DFT results

crystal, symmetry, system, theory, remark, result, experimental value
NbFeGe2, "Pmmn, no. 59", spins up-up-down-down, WC, -, largest atomic spin magnetic moment 2.232 μ_B; energy relative to the FM-initialized state 147.7 meV per Fe atom, -
CrCsTe2, "R3m, no. 160", at 1 GPa, DFT (LDA), -, "largest atomic spin magnetic moment 2.777 μ_B; magnetocrystalline anisotropy energy (MAE, easy axis positive) 0.066 meV/atom; volumetric magnetocrystalline anisotropy Kmc (positive for easy axis, negative for easy plane) 0.364 MJ/m³; mL (most magnetic element) 0.051 μ_B", -
MnGe2F6, "P-1, no. 2", -, rev-vdW-DF2, -, largest atomic spin magnetic moment 4.557 μ_B, -
O3-CrLiO2, -, -, DFT-r2SCAN, not the ground state, largest atomic spin magnetic moment 2.871 μ_B, "ordered moment = 2.68 μB (for Cr, give or take 0.13)"
VRb2Se5, "C2, no. 5", "(0 0 1) facet, 4.9 Å film", DFT-r2SCAN, not the ground state, largest atomic spin magnetic moment 1.089 μ_B, -
IrK2O4, "C2/m, no. 12", "(0 0 1) facet, 5.8 Å film", r²SCAN+D3(BJ), -, largest atomic spin magnetic moment 0.399 μ_B, -
MnYGeO5, "P-1, no. 2", -, DFT-r2SCAN, -, largest atomic spin magnetic moment 3.365 μ_B, -
NiAg6F8, "R-3, no. 148", -, DFT-HSE06, -, largest atomic spin magnetic moment 1.776 μ_B, -
Mn3Cd3Se4Te2, "P3m1, no. 156", -, r²SCAN+rVV10, not the ground state, largest atomic spin magnetic moment 4.523 μ_B, -
Mn3GeTe4, "I-42m, no. 121", -, r²SCAN+rVV10, not the ground state, largest atomic spin magnetic moment 4.584 μ_B, -
VMgO3, "Cmcm, no. 63", -, r²SCAN+SOC, -, largest atomic spin magnetic moment 1.018 μ_B; maximum on-site orbital magnetic moment (absolute value) 0.010 μ_B, -
VMg2O3, "Immm, no. 71", +2% uniaxial strain along [010], PBEsol+U, -, largest atomic spin magnetic moment 2.472 μ_B, -